{"compound": "FeNi2GaN", "space_group": "P4/mmm", "method": "DFT-r2SCAN", "reflectance at 450 nm [%]": 43, "reflectance at 550 nm [%]": 39, "reflectance at 633 nm [%]": 44, "reflectance at 650 nm [%]": 44}
{"compound": "CdGaSbSe", "space_group": "R3m, #160", "system": "point defect F(Se)", "method": "r2SCAN+rVV10 with HSE06 band edges", "zero-phonon transition energy for electron capture by the q = 0 defect [eV]": 0.50, "mean phonon energy ħω for electron capture at q = 0 [meV]": 7, "classical barrier for nonradiative electron capture in the 0 charge state [eV]": 0.01}
{"compound": "Lu2ZrO5", "space_group": "Cmcm, #63", "method": "r2SCAN0", "remark": "without LO-TO splitting", "highest optical phonon frequency at Γ [cm-1]": 742}
{"compound": "CuAl3", "space_group": "Pm-3m, #221", "method": "DFT-PBEsol", "bulk resistivity at room temperature [μΩ cm]": 4.9}
{"compound": "Hf3Bi2Sb", "space_group": "Cmcm, #63", "method": "HSE12s", "DOS within ~0.4 eV of E_F [states/eV per atom]": 0.424}
{"compound": "Ta4Nb3Fe", "space_group": "P4/mmm, #123", "method": "DFT-r2SCAN", "density of states at the Fermi level with spin-orbit coupling [per eV per atom]": 1.07, "cohesive energy including spin-orbit coupling [eV per atom]": 6.71}
{"compound": "Sc7SnGeTe2", "space_group": "Cm, #8", "method": "PET-OMat-S (machine-learned potential)", "heat of formation [eV per atom]": -0.77}
{"compound": "C26H32B2N2P2", "space_group": "P-1, #2", "method": "r2SCAN+rVV10 shifted to the HSE06 gap", "direct absorption edge (α = 1 μm⁻¹) [eV]": 4.92, "calculated absorption edge offset above E_g [eV]": 0.03, "direct absorption edge (α = 10 μm⁻¹) [eV]": 4.99, "α_direct at λ = 589 nm [per μm]": 0.00, "ideal solar cell efficiency η (thickness L = 0.5 μm, direct absorption) [%]": 0.0}
{"compound": "K2La2SnS6", "space_group": "C2/m, #12", "method": "r2SCAN+rVV10", "average Bader charge of K [e]": 0.82, "average Bader charge of La [e]": 1.93, "average Bader charge of Sn [e]": 1.70, "average Bader charge of S [e]": -1.20}
{"compound": "BaCr(PO4)2", "space_group": "C2/m, #12", "method": "DFT-HSE06", "calculated band gap [eV]": 1.83}
{"compound": "SrMnSbF", "space_group": "P4/nmm", "system": "(100) surface, ending in SrMnSbF over SrMnSbF", "method": "DFT-r2SCAN", "local moment on the manganese atoms nearest the surface [μB]": 4.17}
{"compound": "Ca3Mn4Si4", "space_group": "I-43m, #217", "method": "DFT-r2SCAN", "magnetization M [μB/atom]": 0.00}
{"compound": "Ca5Al2As6", "space_group": "Pbam", "method": "DFT-r2SCAN", "distance between the nearest aluminum and arsenic atoms [Å]": 2.45, "shortest As–As bond length [Å]": 2.50, "distance between the nearest calcium and arsenic atoms [Å]": 2.97}
{"compound": "NbRh2Al", "space_group": "P4/mmm", "method": "DFT-HSE06", "Debye temperature from elastic wave velocities [K]": 478.6}
{"compound": "Zn2Mo3O8", "space_group": "P6_3mc, #186", "system": "on the r2SCAN+U structure", "method": "DFT-HSE06", "calculated band gap [eV]": 2.92, "expt.": "band gap = 1.55 eV (single crystal, photoelectrochemical photocurrent spectrum)"}
{"compound": "MgAg2SiS4", "space_group": "I-42m, #121", "method": "r2SCAN+D3(BJ)", "calculated E_g (direct) [eV]": 2.124}